DFT results

D019 Fe3Ga, +3% equibiaxial strain in (0001)
functional: DFT (PBEsol)
density of electronic states g(E) within roughly 0.2 eV on either side of the Fermi level: 0.693 states/eV per atom
spin polarization near the Fermi level: -12.25 %
largest local spin magnetic moment μ_spin: 2.176 μ_B
magneto-crystalline anisotropy energy per atom (positive values indicate an easy axis): -0.170 meV atom⁻¹
magnetocrystalline anisotropy energy per unit volume (positive values favor an easy axis): -2.267 MJ/m³
orbital magnetic moment of the most magnetic element: 0.052 μ_B
measured: unstrained Fe3Ga (Fm-3m): ordered moment = 2.5 μB (for Fe)